r2SCAN+rVV10 predicts that Bi4Se3S3 (space group No. 31) has a ρ of 7.31 g/cm³, an energy relative to the most stable decomposition products of 10 meV per atom and a crystal binding energy relative to isolated atoms of 3.19 eV/atom.
r²SCAN gives CdUF6 (space group P-6) a ρ of 6.83 g/cm³ and a crystal binding energy relative to isolated atoms of 4.91 eV/atom.
a calculation of effective masses (r2SCAN on HSE06+D3's structure, without spin-orbit coupling) gives NbS2Br2 (space group No. 12) an average hole effective mass of 2.48 m₀, an electron effective mass for density of states calculations of 1.35 m₀, a lightest-direction me* (r2SCAN) of 0.79 m₀, a largest principal value of the conduction-band effective mass tensor of 3.07 m₀, an energy of the next band above the CBM at the same k-point, relative to the CBM of 0.73 eV and a hole density-of-states effective mass of 4.42 m₀.
PET-OMat-S (machine-learned potential) gives VMoN2 (space group Pmm2) a softest optical mode frequency at q = 0 (negative if unstable) of 224.2 cm^-1.
PBEsol predicts that ScAl3 (space group No. 221) (at the lattice parameters of ScPt3) has a total EPC strength λ of 0.158 and an electron mean free path λ (300 K) of 29.27 nm.
optB88-vdW predicts that AlIrAgCu (space group No. 156) (at the lattice parameters of RuIrAgCu) has a density of states within about 0.2 eV of the Fermi energy of 0.440 states/eV per atom and a Fermi velocity averaged over the Fermi surface of 6.181 10⁵ m/s.
PBE gives MgSnZn2O4 (space group P-42m) (at 12 GPa) a cell volume per atom of 12.8 Å3/atom.
PBEsol gives cubic Na3SbSe4 (space group No. 217) a cell volume per atom of 25.3 Å3/atom. When Na3SbSe4 (I-43m) is measured, the volume is 26.38 Å³/atom (diffraction).